Reported measurements

composition & method & unit-cell volume \\
\hline
BaF2 (cF12, Fm-3m, Z = 4) & experiment & 238.3 Å³, or 19.86 Å³ per atom \\
Ti2InC (P63/mmc, 8 atoms per cell, polycrystal, X-ray diffraction) & experiment & 119.7 Å³, or 14.97 Å³ per atom \\
Cu15Si4 (cubic, I-43d, Z = 4) & experiment & 911 Å³, or 11.99 Å³ per atom \\
V4GaSe8 (F-43m, 52 atoms per cell, diffraction) & experiment & 1041 Å³, or 20.02 Å³ per atom \\